DFT results

Calculations on Al₂Cu₃LaO₁₂Ta₂ (Pn3̄) with r2SCAN meta-GGA yield a computed energy gap of 0.00 eV. Calculations on HfN₂OZr (I4mm) with r2SCAN meta-GGA yield a ΔEf of -2.47 eV/atom. Calculations on AgI₄Li₂Na (I4̄2m) (under uniaxial strain of -4.5% in the [110] direction) with r2SCAN meta-GGA (remark: without LO-TO splitting) yield a highest phonon wavenumber at q = 0 (without LO–TO splitting) of 289 1/cm. Calculations on AgInSn₂Sr (I4̄m2) with r2SCAN meta-GGA yield an electric field gradient (EFG) Vzz at indium nuclei of -7.76 ×10²¹ V/m², an EFG asymmetry parameter η at the In site of 0.00, a magnitude of the In quadrupole coupling constant of 145 MHz, a highest zero-field quadrupole resonance frequency of the In nuclei of 24.1 MHz, an electric field gradient (EFG) Vzz at tin nuclei of -11.4 ×10²¹ V/m² and an EFG asymmetry parameter η at the Sn site of 0.46. With r²SCAN+D3(BJ), we obtain for HfS2 (R-3m) a computed energy gap of 1.31 eV. Experimentally, HfS2 (P-3m1) has a band gap of 2.06 eV (an indirect gap, at 20 K, by optical transmittance and thermoreflectance, on a single crystal). With r2SCAN meta-GGA, we obtain for Au₃Mg₄Sn (R3̄m) an Au 5d partial density of states at the Fermi level per eV per Au atom of 0.048, a Sn 5s partial density of states at the Fermi level per eV per Sn atom of 0.061 and a Sn 5p partial density of states at the Fermi level per eV per Sn atom of 0.41. Calculations on LaPd2Cu3 (P6/mmm) with r2SCAN meta-GGA yield an ε1 at 633 nm of -3.8 and an optical dielectric constant (imaginary part, 633 nm) of 16. With PET-OMat-S (machine-learned potential), we obtain for TaNb3Pd2Si4 (Cm) a softest optical mode frequency at q = 0 (negative if unstable) of 75.90 1/cm. With r2SCAN meta-GGA, we obtain for AuCu₂Pt (Pmmm) an elastic constant C44 of 83.9 GPa, an elastic constant C55 of 53.4 GPa and an elastic constant C66 of 87.2 GPa. With r2SCAN meta-GGA, we obtain for cristobalite-type BPO4 (I-4) an αe of 1.43, an electron polaron binding energy Ep of 195 meV, an e⁻ polaron eff. mass of 0.74 m₀ and an averaged LO-phonon energy ELO of 134 meV. With the RPA on the spins' coupling (on r²SCAN+U's orbitals), we obtain for CaMnSe₂ (R3̄m) (remark: too small to rank the orders) an E_AFM − EFM (RPA) of -1 meV per magnetic atom. With r2SCAN meta-GGA, we obtain for a (100)-oriented Ge₄InNi₂Tm₄ surface (C2/m) (top layer Ge, then Tm and, on the other side, top layer In, then Ge) a surface energy γ̄ (mean of top and bottom surfaces) of 1.30 J/m2 and an average of the principal surface stresses (mean of both faces, tension positive) of 1.2 N/m. With r2SCAN meta-GGA, we obtain for AgF₆Na₅ (C2/m) an occupation n_4d per Ag atom of 10, an Ag 4d-band center vs. VBM (occupied states) of -0.97 eV, an occupation n_2p per F atom of 5.8 and a F 2p-band center vs. VBM (occupied states) of -3.24 eV. Calculations on Hg2CdZnS4 (I-42m) (at 300 K) with r2SCAN meta-GGA yield a cubic anharmonicity of the forces at classical thermal amplitudes as a percentage of the harmonic term of 25, a 4ph percentage of the scattering rate of heat-carrying modes of 39 and a coherence contribution to lattice thermal conductivity in percent of 11. With r²SCAN+U, we obtain for NaNi(SO₄)F·2H₂O (P2₁/m) a hole effective mass along b of 4.7 m₀, an effective hole mass along a direction tilted 2° from the c axis of 5.0 m₀ and a m* of holes at 2° from the normal to (100) of 32 m₀. Calculations on LaSc₆Y (P6̄m2) with r2SCAN meta-GGA yield an occupation n_5d per La atom of 3.0, an occupied La 5d band centre relative to EF of -1.19 eV, an occupation n_4f per La atom of 0.1, an occupied La 4f band centre relative to EF of -0.51 eV, an occupation n_4d per Y atom of 2.3 and an occupied Y 4d band centre relative to EF of -1.01 eV. With r2SCAN meta-GGA, we obtain for BeNi₂Si₂ (P3̄m1) an unscreened Drude plasma energy of 5.31 eV, a smallest principal value of unscreened ħω_p of 5.23 eV, a ħω of the lowest plasmon of 20.29 eV, a solar absorptance of an opaque sample of 50 %, a fraction of daylight transmitted by a 10-nm-thick film of 34 % and a hyperbolic spectral bandwidth Δ(ħω) of 0.00 eV. With r²SCAN+rVV10, we obtain for C₄Cl₃CoO₄Si (R3) (+1.5% axial strain along [112̄0] at fixed cross-section) an electron effective mass of 7.10 m₀. With r²SCAN+rVV10, we obtain for Ca₅OSb₃ (I4/mcm) a percent change in lattice parameter a per 1% change in volume of 0.35 and a % change in c per 1% change in cell volume of 0.30. With r²SCAN+rVV10, we obtain for C₂₆H₂₆Br₂CuN₆O₂S₂ (P1̄) an E_hull of 194 meV per atom, a cohesive energy of the solid of 4.89 eV/atom and a D_calc of 1.88 g cm⁻³. Calculations on quaternary Heusler CoMnRhSn with r2SCAN meta-GGA yield an elastic constant C11 of 227 GPa, an elastic constant C12 of 139 GPa and an elastic constant C44 of 108 GPa. Calculations on ClCsTe₂U (P2₁/m) with r²SCAN+rVV10 yield a valence-band separation Ev1 − Ev2 within the VBM spin channel of 0.00 eV. Calculations on PtTe₂ (Cmcm) with HSE06 hybrid DFT yield a computed Eg (with SOC) of 0.00 eV. Experiment gives PtTe2 (layered 1T, P-3m1) a band gap of 0.5 eV (monolayer, scanning tunneling spectroscopy). Calculations on RhSbY (P6̄2m) with r2SCAN meta-GGA yield a mean net atomic charge of Y from Bader analysis of 1.70 e, a mean net atomic charge of Rh from Bader analysis of -1.24 e and a mean net atomic charge of Sb from Bader analysis of -0.46 e. With r2SCAN meta-GGA, we obtain for Ca2Ir2Sn2B (C2/m) an unscreened Drude plasma energy of 3.29 eV, a smallest principal value of unscreened ħω_p of 1.83 eV, a ħω of the lowest plasmon of 14.57 eV, a solar absorptance of an opaque sample of 52 %, a fraction of daylight transmitted by a 10-nm-thick film of 34 % and a hyperbolic spectral bandwidth Δ(ħω) of 0.06 eV. Calculations on Au₂F₁₂Zn (C2/c) with r2SCAN meta-GGA yield an elastic constant C44 of 12.6 GPa, an elastic constant C55 of 15.7 GPa, an elastic constant C66 of 22.6 GPa, an elastic constant C15 of 3.7 GPa, an elastic constant C25 of -1.4 GPa and an elastic constant C35 of 1.5 GPa. Calculations on NbVMo6 (P4/mmm) with r2SCAN meta-GGA yield a shortest Mo–Mo distance of 2.71 Å, a nearest-neighbour V–Mo distance of 2.71 Å and a nearest-neighbour Nb–Mo distance of 2.74 Å. With r2SCAN meta-GGA, we obtain for Ca₂Nb₂O₇ (P2₁) a computed energy gap of 3.60 eV. Measurements on Ca2Nb2O7 (phase not stated) find a band gap of 4.3 eV (powder). Calculations on Cr₂Na₂Se₆U (C2/m) with r²SCAN shifted to the HSE06 gap yield a refractive index extrapolated to infinite wavelength of 2.57, a high-frequency dielectric constant of 6.61, an index of refraction at 589 nm of 2.82, a zero-frequency electronic birefringence Δn(0) of 0.376, a birefringence at a wavelength of 589 nm of 0.662 and a threshold energy for direct absorption of 1 per micrometer of 1.74 eV. Calculations on Ga₂MgZn₁₀ (Fmmm) with r2SCAN meta-GGA yield a magnitude of the Ga quadrupole coupling constant of 9.44 MHz and a highest zero-field quadrupole resonance frequency of the Ga nuclei of 4.79 MHz. Calculations on a neutral Pt vacancy in Pt2Pd5Al (Pbam) (32-atom cell, from the pure elements) with PET-OMAD-S (machine-learned potential) yield an energy of formation of 1.48 eV. Calculations on Al₂GaZr₂ (Fdd2) with r2SCAN meta-GGA yield an unscreened Drude plasma energy of 3.14 eV, a smallest principal value of unscreened ħω_p of 2.53 eV, a ħω of the lowest plasmon of 15.98 eV, a solar absorptance of an opaque sample of 47 %, a fraction of daylight transmitted by a 10-nm-thick film of 23 % and a hyperbolic spectral bandwidth Δ(ħω) of 0.00 eV.